Y$_7$InSe$_5$ (yttrium indium selenide) (Cmcm) by r2SCAN+rVV10 → distance to the convex hull 0.0 meV/atom, cohesion energy 5.28 eV/atom, density of states at the Fermi energy 0.57 per eV per atom, bare Sommerfeld coefficient 17.4 mJ/(mol K²), theoretical density 5.72 g/cm3
Fr$_2$TlF$_4$ (francium thallium fluoride) (I4/mmm) by DFT (r2SCAN) → distance to the convex hull 64 meV/atom, density of states at the Fermi energy 0.16 per eV per atom, bare Sommerfeld coefficient 2.73 mJ/(mol K²), theoretical density 7.11 g/cm3, heat of formation with spin-orbit effects included -2.434 eV/atom
Ag3ZnAl2 (Imma) by DFT (r2SCAN) → distance to the convex hull 51 meV/atom, cohesion energy 2.87 eV/atom, density of states at the Fermi energy 0.28 per eV per atom, bare Sommerfeld coefficient 3.90 mJ/(mol K²), theoretical density 7.65 g/cm3
Hf$_2$ZrTiN$_2$ (hafnium zirconium titanium nitride) (Amm2) by PBEsol+DMFT → Sommerfeld coefficient 7.632 mJ/(mol K²)
TlCuSnTe$_3$ (thallium copper tin telluride) (P2$_1$/m) by r2SCAN+rVV10 → distance to the convex hull 35 meV/atom, cohesion energy 3.12 eV/atom, density of states at the Fermi energy 0.39 per eV per atom, bare Sommerfeld coefficient 5.46 mJ/(mol K²), theoretical density 7.03 g/cm3, heat of formation with spin-orbit effects included -0.186 eV/atom
Mn$_3$Bi$_2$Se$_2$ (manganese bismuth selenide) (C2/m) by DFT (r2SCAN) → distance to the convex hull 176 meV/atom, cohesion energy 3.13 eV/atom, density of states at the Fermi energy 0.30 per eV per atom, bare Sommerfeld coefficient 4.97 mJ/(mol K²), theoretical density 7.49 g/cm3, heat of formation with spin-orbit effects included -0.373 eV/atom
LaRhGa6 (P4/mmm) by DFT (r2SCAN) → distance to the convex hull 0.0 meV/atom, cohesion energy 3.90 eV/atom, density of states at the Fermi energy 0.31 per eV per atom, bare Sommerfeld coefficient 5.92 mJ/(mol K²), theoretical density 7.32 g/cm3
TiVMo$_2$N$_4$ (titanium vanadium molybdenum nitride) (P3m1), on the lattice of ZrVMo2N4 by PBEsol+DMFT → Sommerfeld coefficient 19.016 mJ/(mol K²)
La4PtGa3 (Pmm2) by DFT (r2SCAN) → distance to the convex hull 39 meV/atom, cohesion energy 4.54 eV/atom, density of states at the Fermi energy 0.84 per eV per atom, bare Sommerfeld coefficient 15.84 mJ/(mol K²), theoretical density 7.33 g/cm3, heat of formation with spin-orbit effects included -0.794 eV/atom
K3Cu2Cl6 (Immm) by r2SCAN+rVV10 → distance to the convex hull 0.0 meV/atom, cohesion energy 3.32 eV/atom, density of states at the Fermi energy 0.10 per eV per atom, bare Sommerfeld coefficient 2.6 mJ/(mol K²), theoretical density 2.80 g/cm3
Cu3Sn with Al on 4 of 10 Sn sites by DFT (r2SCAN) → relative formation volume -7.23 %, formation enthalpy ΔH$_f$ -0.0759 eV/atom, energy relative to the lowest-energy decomposition products 0.0204 eV/atom
Ti-Fe-Pt compound TiFe$_4$Pt (F$\bar{4}$3m) by DFT (r2SCAN) → distance to the convex hull 84 meV/atom, cohesion energy 5.09 eV/atom, density of states at the Fermi energy 0.95 per eV per atom, bare Sommerfeld coefficient 13.44 mJ/(mol K²), theoretical density 9.92 g/cm3, heat of formation with spin-orbit effects included -0.250 eV/atom
Hf-Ir compound Hf$_2$Ir (Fd$\bar{3}$m) by DFT (r2SCAN) → distance to the convex hull 42 meV/atom, cohesion energy 7.39 eV/atom, density of states at the Fermi energy 0.87 per eV per atom, bare Sommerfeld coefficient 6.12 mJ/(mol K²), theoretical density 15.51 g/cm3, heat of formation with spin-orbit effects included -0.786 eV/atom
YMgAuGa (F-43m) by DFT (r2SCAN) → distance to the convex hull 71 meV/atom, cohesion energy 3.69 eV/atom, density of states at the Fermi energy 0.29 per eV per atom, bare Sommerfeld coefficient 2.72 mJ/(mol K²), theoretical density 7.75 g/cm3, heat of formation with spin-orbit effects included -0.679 eV/atom
La-Co-Ir-Pt compound La$_6$CoIrPt$_2$ (R3) by DFT (r2SCAN) → distance to the convex hull 100 meV/atom, cohesion energy 5.33 eV/atom, density of states at the Fermi energy 0.69 per eV per atom, bare Sommerfeld coefficient 16.3 mJ/(mol K²), theoretical density 8.03 g/cm3, heat of formation with spin-orbit effects included -0.629 eV/atom
silver mercuric iodide (Ag$_2$HgI$_4$) (P$\bar{4}$2m) by PET-OMAD-S (machine-learned potential) → lowest optical phonon frequency at Γ (imaginary shown as negative) 23.29 cm^-1, average linear CTE at 300 K 11.43 ppm/K, Grüneisen coefficient at a temperature of 300 K 0.393, heat capacity at constant pressure (300 K) 172.90 J/(mol K), S_298.15 398.65 J/(mol K); vs measured: Ag2HgI4 (I-4): heat capacity 47.4 cal/(mol K) (298 K)
amorphous Hf93Ti7 oxide by r2SCAN+rVV10 (remark: a learned potential made the glass) → S$_{vib}$ at T = 300 K 2.43 k_B per atom, zero-point energy (ZPE) 68.2 meV/atom
Sc2Co3Si (P63/mmc), (10-10) surface, 4.3 Å film by PBEsol+DMFT → Sommerfeld coefficient 37.332 mJ/(mol K²)
niobium diphosphide (NbP$_2$) (C2/m), +3.6% uniaxial strain along [010] by PBEsol+DMFT → Sommerfeld coefficient 0.657 mJ/(mol K²)
Zr-Cu-Zn compound Zr$_3$Cu$_2$Zn (Cmmm) by DFT (r2SCAN) → distance to the convex hull 48 meV/atom, cohesion energy 4.56 eV/atom, density of states at the Fermi energy 0.65 per eV per atom, bare Sommerfeld coefficient 9.24 mJ/(mol K²), theoretical density 7.28 g/cm3
Sr2CaGe2N2 (P21/m) by DFT (r2SCAN) → distance to the convex hull 22 meV/atom, cohesion energy 4.12 eV/atom, density of states at the Fermi energy 0.14 per eV per atom, bare Sommerfeld coefficient 2.38 mJ/(mol K²), theoretical density 4.32 g/cm3
Y$_2$Au$_3$Si (yttrium gold silicide) (Fmmm) by DFT (r2SCAN) → distance to the convex hull 54 meV/atom, cohesion energy 4.73 eV/atom, density of states at the Fermi energy 0.58 per eV per atom, bare Sommerfeld coefficient 8.16 mJ/(mol K²), theoretical density 10.47 g/cm3, heat of formation with spin-orbit effects included -0.897 eV/atom
NbAs (I41md) by PBEsol+DMFT → Sommerfeld coefficient 0.300 mJ/(mol K²); vs measured: Sommerfeld coefficient 0.09 mJ/(mol K²) (below 7 K, by thermal relaxation calorimetry, on three single crystals together)
CaNiSi (calcium nickel silicide) (P4/nmm) by DFT (r2SCAN) → distance to the convex hull 15 meV/atom, cohesion energy 4.38 eV/atom, density of states at the Fermi energy 0.64 per eV per atom, bare Sommerfeld coefficient 4.53 mJ/(mol K²), theoretical density 3.82 g/cm3
Cr2GeC MAX phase (P63/mmc), double counting: fixed, bands: r2scan, kelvin: 600 by r2SCAN+DMFT at 600 K with a fixed double counting → relative DMFT spectral weight of the magnetic ions at the poorer gap edge (taken as 0 for no gap or a gap set by a wide band) 0.00 %, electronic heat capacity coefficient by DMFT 14.0 mJ/(mol K²); vs measured: Cr2GeC (Cr2AlC type, P63/mmc): Sommerfeld coefficient 25 mJ/(mol K²) (specific heat)
Mg-Ni-Al compound MgNiAl$_2$ (Cmcm) by r2SCAN, quasi-harmonic to first order, at constant pressure, with the electrons' part, if any → heat capacity at constant pressure at 300 K (r2SCAN) 92.4 J/(mol K)
zincblende beryllium telluride (BeTe) by first-order quasi-harmonic phonons in HSE06+D3 (with r2SCAN's k-mesh correction) → coefficient of linear thermal expansion α$_L$ at 300 K, averaged over directions (HSE06 hybrid functional) 6.6 ppm/K, mean linear thermal expansion coefficient from 300 to 1000 K calculated with HSE06 8.3 ppm/K, HSE06 Grüneisen parameter γ at 300 K 0.83, isochoric temperature derivative of pressure at 300 K from the HSE06 hybrid functional 1.30 MPa/K, K$_R$ (300 K, HSE06) 64.9 GPa, C$_p$(300 K) from HSE06 40.4 J/(mol K); vs measured: linear thermal expansion coefficient 7.66 10⁻⁶/K (zinc blende, 300 K), bulk modulus 66.8 GPa (zinc blende (B3), powder, 300 K)
Bi2MnHfS6 (C2/m) by PET-OMat, harmonic, on a structure that the potential relaxed and DFT didn't → edge ratio ν$_{high}$/ν$_{low}$ of the lowest-lying vibrational band gap predicted by an ML potential (1 for a gapless spectrum) 1.07, MLIP zero-point energy E$_{ZPE}$ 30.6 meV/atom, vibrational entropy at 298 K from a machine-learning potential 364 J/(mol K)
Sc$_2$Ni$_2$Ge (scandium nickel germanide) (Immm) by PBEsol+DMFT → Sommerfeld coefficient 9.360 mJ/(mol K²)
AgPtSe$_4$ (silver platinum selenide) (Imma) by r2SCAN+rVV10 → distance to the convex hull 109 meV/atom, cohesion energy 3.51 eV/atom, density of states at the Fermi energy 0.32 per eV per atom, bare Sommerfeld coefficient 4.56 mJ/(mol K²), theoretical density 7.15 g/cm3, heat of formation with spin-orbit effects included -0.153 eV/atom
Pd-Cu-Au compound Pd$_3$Cu$_2$Au$_4$ (C2/m) by DFT (r2SCAN) → distance to the convex hull 25 meV/atom, cohesion energy 3.86 eV/atom, density of states at the Fermi energy 0.32 per eV per atom, bare Sommerfeld coefficient 6.75 mJ/(mol K²), theoretical density 14.8 g/cm3, heat of formation with spin-orbit effects included -0.113 eV/atom
PbHoCuSe$_3$ (lead holmium copper selenide) (Pnma) by DFT (r2SCAN) → C$_V$,m at 50 K 73.8 J/(mol K), C$_V$,m at 100 K 119.4 J/(mol K), C$_V$,m at 200 K 141.0 J/(mol K), C$_V$,m at 298 K 145.8 J/(mol K), C$_V$,m at 600 K 148.8 J/(mol K), C$_V$,m at 1000 K 149.4 J/(mol K)